{"formula": "Er₂Re₃Si₃", "sg": "I4/m", "xc": "r²SCAN", "theoretical density [g/cm³]": 12.40, "energy relative to competing phases [meV per atom]": 276, "total density of states (TDOS) at EF [per eV per atom]": 0.62}
{"formula": "NaLi2As", "sg": "I-4m2", "xc": "r²SCAN", "theoretical density [g/cm³]": 2.78, "energy relative to competing phases [meV per atom]": 53, "atomization energy per atom [eV atom⁻¹]": 2.46}
{"formula": "zinc-blende indium monoantimonide", "case": "wavelength: 250, thickness: 10", "xc": "GGA-PBEsol", "flat-surface solar absorptance [%]": 56, "visible light transmittance of a film 10 nm thick [%]": 33, "photon-energy span of the hyperbolic band [eV]": 0.00, "difference in reflectivity between polarization directions at a wavelength of 250 nm [points]": 0}
{"formula": "AlMo₃", "sg": "P4/mmm", "xc": "EAM (force field)", "remark": "doubtful: it relaxed to a cell whose proportions differ from the given one's by over 8%", "bulk modulus B0 [GPa]": 176}
{"formula": "calcium metaantimonate", "sg": "P321", "xc": "r²SCAN", "average volume per atom [Å3/atom]": 12.7, "lab value": "CaSb2O6 (P-31m): volume = 13.27 Å³/atom (294 K, diffraction)"}
{"formula": "TlPO4", "sg": "Cmcm", "xc": "r²SCAN", "theoretical density [g/cm³]": 6.31, "energy relative to competing phases [meV per atom]": -22, "atomization energy per atom [eV atom⁻¹]": 4.57}
{"formula": "Fe₂ZnGaAl₄", "sg": "Cmmm", "xc": "r²SCAN", "theoretical density [g/cm³]": 4.78, "energy relative to competing phases [meV per atom]": 45, "atomization energy per atom [eV atom⁻¹]": 3.64}
{"formula": "BaMg₄Pt", "sg": "Cmcm", "xc": "r²SCAN+rVV10", "flat-surface solar absorptance [%]": 28, "plasmonic FOM (−Re ε/Im ε) at 633 nm": 1.00, "optical reflectance for 633 nm light [%]": 70, "visible light transmittance of a film 10 nm thick [%]": 37, "difference in reflectivity between polarization directions at a wavelength of 633 nm [points]": 12, "ratio of the second-largest to the largest principal plasma energy": 0.78}